Simulation summary

compound	space group	case	theory	remark	mean atomic volume [Å3/atom]	observed
Ba$_2$HfS$_3$Se	Immm, no. 71	-	r2SCAN+rVV10	-	28.4	-
IrPt$_{10}$Rh	I4/mmm, no. 139	external pressure of 4.5 GPa	r2SCAN+SOC	-	14.8	-
Ag$_8$Bi$_3$Cu	P3m1, no. 156	-	r2SCAN+SOC	-	21.3	-
N$_2$OZr$_6$	Pnnm, no. 58	-	r²SCAN	-	16.1	-
BaZn2Si2	I4/mmm	-	GGA-PBEsol	-	19.7	-
As$_2$Ba$_2$Cd$_2$O	P6$_3$/mmc, no. 194	-	r2SCAN+rVV10	-	25.5	-
Au$_3$CsRb$_2$Sb$_2$	R$\bar{3}$m, no. 166	-	PET-OMat-S (machine-learned potential)	-	36.5	-
MgPt$_2$Ti$_2$	P4/mbm, no. 127	-	r²SCAN	-	16.9	-
Mg8Cu2In	C2/m	-	r²SCAN	-	20.8	-
ulexite (NaCaB$_5$O$_6$(OH)$_6$·5H$_2$O)	-	-	vdW-DF2	-	8.9	volume = 8.61 Å³/atom (diffraction)
BaBe$_2$F$_8$Tl$_2$	R$\bar{3}$m, no. 166	-	r2SCAN+rVV10	-	14.8	-
FrAg3S2	P-3m1	-	r2SCAN+rVV10	-	30.0	-
KCmW2O8	C2/c	-	r²SCAN	-	13.7	-
C$_6$H$_{12}$CaO$_{12}$S$_2$	P$\bar{1}$, no. 2	-	r2SCAN+rVV10	-	10.3	volume = 10.56 Å³/atom (295 K, diffraction)
Al$_5$CoLa	P4/mmm, no. 123	external pressure of 3 GPa	r²SCAN	-	17.9	-
C$_4$Cr$_2$TaZr	R$\bar{3}$m, no. 166	-	r²SCAN	doubtful	10.6	-
Cl$_8$H$_2$PuTl	P$\bar{1}$, no. 2	-	r2SCAN+rVV10	-	27.3	-
MnRuSnTi	I$\bar{4}$m2, no. 119	-	r²SCAN	-	15.8	-
Nb8CuNi3Al12	R-3m	-	r²SCAN	-	14.9	-
Mn$_3$O$_8$Tl$_2$	C2/m, no. 12	-	r2SCAN+U	-	12.1	-
Mg2Sc2Zn	I4/mmm	-	GGA-PBEsol	doubtful: it relaxed to a cell whose proportions differ from the given one's by over 8%	20.9	-
ordered Ba$_{0.5}$Ca$_{1.5}$Mg	P4/mmm, no. 123	-	r²SCAN	-	38.6	-
Cl$_{12}$Cs$_3$Pu$_4$	Im$\bar{3}$, no. 204	-	r2SCAN+U	-	37.0	-
HfIr2Cu	P4/mmm	-	LAK	-	15.3	-